DFT results

Task: estimate the vdW-DF2 result for rhombohedral B4C.
Answer: stiffness matrix element C33 520 GPa, stiffness matrix element C44 157 GPa and stiffness matrix element C66 202 GPa

Task: estimate the PBEsol result for ZrNbSi2Sb2 [P4mm].
Answer: stiffness matrix element C33 241.5 GPa, stiffness matrix element C44 113.8 GPa, Voigt-Reuss-Hill Poisson ratio ν_VRH 0.201, longitudinal acoustic velocity (polycrystalline average) 6.072 km s⁻¹, polycrystalline transverse sound velocity 3.715 km s⁻¹ and Debye temperature from elastic constants 459.2 K

Measurements on Al2Mn3Si3O12 (Ia-3d) find a C44 of 95 GPa (295 K, Brillouin scattering).
Task: estimate the r2SCAN+rVV10 result for spessartine (Al2Mn3Si3O12).
Answer: stiffness matrix element C33 315 GPa, stiffness matrix element C44 92.8 GPa and stiffness matrix element C66 92.8 GPa

Task: estimate the PBEsol result for SnSc2ZnN4 [I-4, no. 82].
Answer: stiffness matrix element C33 177.5 GPa, stiffness matrix element C44 73.86 GPa, Voigt-Reuss-Hill Poisson ratio ν_VRH 0.356, longitudinal acoustic velocity (polycrystalline average) 6.461 km s⁻¹, polycrystalline transverse sound velocity 3.058 km s⁻¹ and Debye temperature from elastic constants 427.2 K

Task: estimate the GFN1-xTB (tight binding) result for AlB4N3As2 [R3m, no. 160].
Answer: stiffness matrix element C33 455.0 GPa, stiffness matrix element C44 66.93 GPa, Voigt-Reuss-Hill Poisson ratio ν_VRH 0.330, longitudinal acoustic velocity (polycrystalline average) 8.045 km s⁻¹, polycrystalline transverse sound velocity 4.053 km s⁻¹ and Debye temperature from elastic constants 627.0 K

Q: What does HSE06 give for CsAgHfF6 [P312]?
A: The stiffness matrix element C33 is 17.80 GPa, the stiffness matrix element C44 is 7.64 GPa, the Voigt-Reuss-Hill Poisson ratio ν_VRH is 0.344, the longitudinal acoustic velocity (polycrystalline average) is 2.478 km s⁻¹, the polycrystalline transverse sound velocity is 1.207 km s⁻¹ and the Debye temperature from elastic constants is 142.5 K.

Q: What does PBEsol give for Sr2Zn2GeSn [P-6m2, no. 187]?
A: The stiffness matrix element C33 is 52.02 GPa, the stiffness matrix element C44 is 31.81 GPa, the Voigt-Reuss-Hill Poisson ratio ν_VRH is 0.210, the longitudinal acoustic velocity (polycrystalline average) is 4.092 km s⁻¹, the polycrystalline transverse sound velocity is 2.480 km s⁻¹ and the Debye temperature from elastic constants is 277.0 K.

Experiment gives ZnKF3 (Pm-3m) a C44 of 38.1 GPa.
Task: estimate the AM05 result for perovskite ZnKF3.
Answer: stiffness matrix element C33 126 GPa, stiffness matrix element C44 33.2 GPa and stiffness matrix element C66 33.2 GPa

Q: What does PBEsol give for SnZn2SiP4 [I-4, no. 82]?
A: The stiffness matrix element C33 is 123.1 GPa, the stiffness matrix element C44 is 60.51 GPa, the Voigt-Reuss-Hill Poisson ratio ν_VRH is 0.261, the longitudinal acoustic velocity (polycrystalline average) is 5.933 km s⁻¹, the polycrystalline transverse sound velocity is 3.373 km s⁻¹ and the Debye temperature from elastic constants is 408.4 K.

Q: What does PBEsol give for MoZr4 [I4/m, no. 87]?
A: The stiffness matrix element C33 is 196.4 GPa, the stiffness matrix element C44 is 33.61 GPa, the direction-averaged Drude plasma frequency is 4.579 eV, the ħω_p,ab is 4.416 eV, the intraband plasma energy for polarisation parallel to the c axis is 4.888 eV and the direction-averaged ρλ is 8.934 10⁻¹⁶ Ω m².

Q: What does PBEsol give for AuGaSr2N [P4/mmm, no. 123]?
A: The stiffness matrix element C33 is 118.4 GPa, the stiffness matrix element C44 is 32.30 GPa, the direction-averaged Drude plasma frequency is 4.434 eV, the ħω_p,ab is 4.509 eV, the intraband plasma energy for polarisation parallel to the c axis is 4.278 eV and the direction-averaged ρλ is 15.48 10⁻¹⁶ Ω m².

Q: What does HSE06 give for TiNbSi [I4/mmm, no. 139]?
A: The stiffness matrix element C33 is 368.4 GPa, the stiffness matrix element C44 is 102.3 GPa, the Voigt-Reuss-Hill Poisson ratio ν_VRH is 0.273, the longitudinal acoustic velocity (polycrystalline average) is 7.166 km s⁻¹, the polycrystalline transverse sound velocity is 4.005 km s⁻¹ and the Debye temperature from elastic constants is 531.2 K.

Q: What does PBEsol give for NiCo2VSi5 [P3m1, no. 156]?
A: The stiffness matrix element C33 is 295.8 GPa, the stiffness matrix element C44 is 72.64 GPa, the Voigt-Reuss-Hill Poisson ratio ν_VRH is 0.315, the longitudinal acoustic velocity (polycrystalline average) is 7.476 km s⁻¹, the polycrystalline transverse sound velocity is 3.888 km s⁻¹ and the Debye temperature from elastic constants is 554.0 K.

Q: What does r2SCAN give for Al2AgSe4 [P-42m, no. 111]?
A: The stiffness matrix element C33 is 53.23 GPa, the stiffness matrix element C44 is 14.42 GPa, the Voigt-Reuss-Hill Poisson ratio ν_VRH is 0.342, the longitudinal acoustic velocity (polycrystalline average) is 3.603 km s⁻¹, the polycrystalline transverse sound velocity is 1.766 km s⁻¹ and the Debye temperature from elastic constants is 200.9 K.

In experiments on EuS (Fm-3m), the C44 is 27.3 GPa (cubic, 77 K).
Task: estimate the optB86b-vdW result for rock-salt EuS [Fm-3m, no. 225].
Answer: stiffness matrix element C33 158 GPa, stiffness matrix element C44 28.6 GPa and stiffness matrix element C66 28.6 GPa

Task: estimate the optPBE-vdW result for Ti3Ge [Pm-3m, no. 221].
Answer: stiffness matrix element C33 143.5 GPa, stiffness matrix element C44 84.86 GPa and Voigt-Reuss-Hill Poisson ratio ν_VRH 0.338

Q: What does BEEF-vdW give for AlNb4C3 MAX phase?
A: The stiffness matrix element C33 is 345 GPa, the stiffness matrix element C44 is 161 GPa and the stiffness matrix element C66 is 150 GPa.

Q: What does HSE06+D3(BJ) give for Nb2SnSe6 [P-3m1]?
A: The stiffness matrix element C33 is 67.62 GPa, the stiffness matrix element C44 is 23.38 GPa and the Voigt-Reuss-Hill Poisson ratio ν_VRH is 0.226.

Task: estimate the PBEsol result for MnNb8 [I4/mmm, no. 139].
Answer: stiffness matrix element C33 280.4 GPa, stiffness matrix element C44 19.90 GPa, Voigt-Reuss-Hill Poisson ratio ν_VRH 0.421, longitudinal acoustic velocity (polycrystalline average) 5.139 km s⁻¹, polycrystalline transverse sound velocity 1.896 km s⁻¹ and Debye temperature from elastic constants 250.7 K

Task: estimate the PBEsol result for paraelectric SbSI.
Answer: stiffness matrix element C33 25.5 GPa, stiffness matrix element C44 19.8 GPa and stiffness matrix element C66 8.9 GPa

Q: What does rev-vdW-DF2 give for BeTe [F-43m]?
A: The stiffness matrix element C33 is 96.8 GPa, the stiffness matrix element C44 is 49.8 GPa and the stiffness matrix element C66 is 49.8 GPa.

Measurements on Fe2O3 (R-3c) find a C33 of 299.2 GPa (single crystal, 298 K, ultrasonic), a C44 of 85 GPa (hematite, single crystal, 298 K, sample quality questionable) and a C66 of 93.5 GPa (hematite, single crystal).
Q: What does BEEF-vdW give for α-Fe2O3 [R-3c, no. 167]?
A: The stiffness matrix element C33 is 251 GPa, the stiffness matrix element C44 is 59.2 GPa and the stiffness matrix element C66 is 74.1 GPa.

Q: What does HSE06+D3(BJ) give for TiSTe [R-3m, no. 166]?
A: The stiffness matrix element C33 is 66.20 GPa, the stiffness matrix element C44 is 19.03 GPa and the Voigt-Reuss-Hill Poisson ratio ν_VRH is 0.229.

Task: estimate the HSE06 result for Ga2Ir2ScSr [P-3m1, no. 164].
Answer: stiffness matrix element C33 111.4 GPa, stiffness matrix element C44 38.84 GPa, Voigt-Reuss-Hill Poisson ratio ν_VRH 0.270, longitudinal acoustic velocity (polycrystalline average) 4.057 km s⁻¹, polycrystalline transverse sound velocity 2.277 km s⁻¹ and Debye temperature from elastic constants 276.1 K

Task: estimate the PBEsol result for ZnFeBa2N [P4/mmm, no. 123] (remark: not the ground state; doubtful).
Answer: stiffness matrix element C33 250.3 GPa, stiffness matrix element C44 21.59 GPa, Voigt-Reuss-Hill Poisson ratio ν_VRH 0.288, longitudinal acoustic velocity (polycrystalline average) 4.100 km s⁻¹, polycrystalline transverse sound velocity 2.236 km s⁻¹ and Debye temperature from elastic constants 262.2 K